Calculated properties

- CaSi$_{7}$N$_{10}$ (Pc): r2SCAN (remark: signs depend on the cell's orientation) second-harmonic coefficient (d31) -1.09 pm/V, second-harmonic coefficient (d11) -0.99 pm/V, second-harmonic coefficient (d12) 0.77 pm/V, second-harmonic coefficient (d32) 0.27 pm/V, second-harmonic coefficient (d13) -0.25 pm/V, second-harmonic coefficient (d33) -0.15 pm/V
- W$_{3}$Ir (Pm$\bar{3}$n): MACE-MPA-0 (machine-learned potential) energy of formation -0.06 eV/atom
- CuAgC$_{4}$N$_{6}$ (C2/m), superlattice with a 1 + 1 repeat: SevenNet-0+D3(BJ) (machine-learned potential) (remark: doubtful: it relaxed to a cell whose proportions differ from the given one's by over 8%) volume 13.7 Å³/atom
- Fe$_{3}$Zn$_{10}$ (Fmm2): r2SCAN net moment 0.55 μB/atom
- AuTeI (P2$_{1}$/c), electron carriers: HSE06 + SOC Seebeck coefficient at 300 K (doping 1e+18 per cm³) -614 μV/K, Seebeck coefficient at 300 K (doping 1e+19 per cm³) -417 μV/K, Seebeck coefficient at 300 K (doping 1e+20 per cm³) -231 μV/K, Seebeck coefficient at 300 K (doping 1e+21 per cm³) -72 μV/K
- Rh$_{2}$Sn/Ge(100): r2SCAN with HSE06 band edges (remark: this method failed its lab check) electron barrier 0.61 eV, hole barrier 0.04 eV
- ZnBeSe$_{2}$ (Pmn2$_{1}$), free holes: r2SCAN + SOC highest power factor over relaxation time (with a coefficient of at least 100 microvolt per K, 600 K) 13 ×10¹⁰ W/(m K² s)
- CaSc4Ni5 (P4/mmm): r2SCAN energy of formation -0.38 eV/atom
- face-centered cubic Al(111) deposited on monoclinic LuNbO$_{4}$(22$\bar{1}$), lattice match 3: r2SCAN+rVV10 shortest distance across 1.76 Å, interface dipole 0.308 eV
- CaP$_{2}$S$_{6}$ (C2/c): r2SCAN volume 23.8 Å³/atom
- LaYPdAg (Amm2): r2SCAN energy of formation -0.55 eV/atom
- MgCdSeS (Pmm2), -1.5% biaxial strain in the (001) plane: PET-OMAD-S (machine-learned potential) (remark: without LO-TO splitting) top optical phonon 271 cm-1
- Cd3 S1 Se1 Te3 Zn2 (#8): HSE06 calculated smallest direct gap 1.426 eV
- AlTi$_{3}$N$_{4}$ (Pm$\bar{3}$m): r2SCAN elastic constant (C11) 558 GPa, elastic constant (C12) 152 GPa, elastic constant (C44) 198 GPa
- ferroelectric sodium nitrite: B3LYP calculated band gap 4.76 eV; vs observed: optical gap = 3.14 eV (293.15 K, optical absorption edge)
- strontium hexahydroxozincate (P2$_{1}$/c), free holes: HSE06 + SOC highest power factor over relaxation time (300 K) 7.6 ×10¹⁰ W/(m K² s)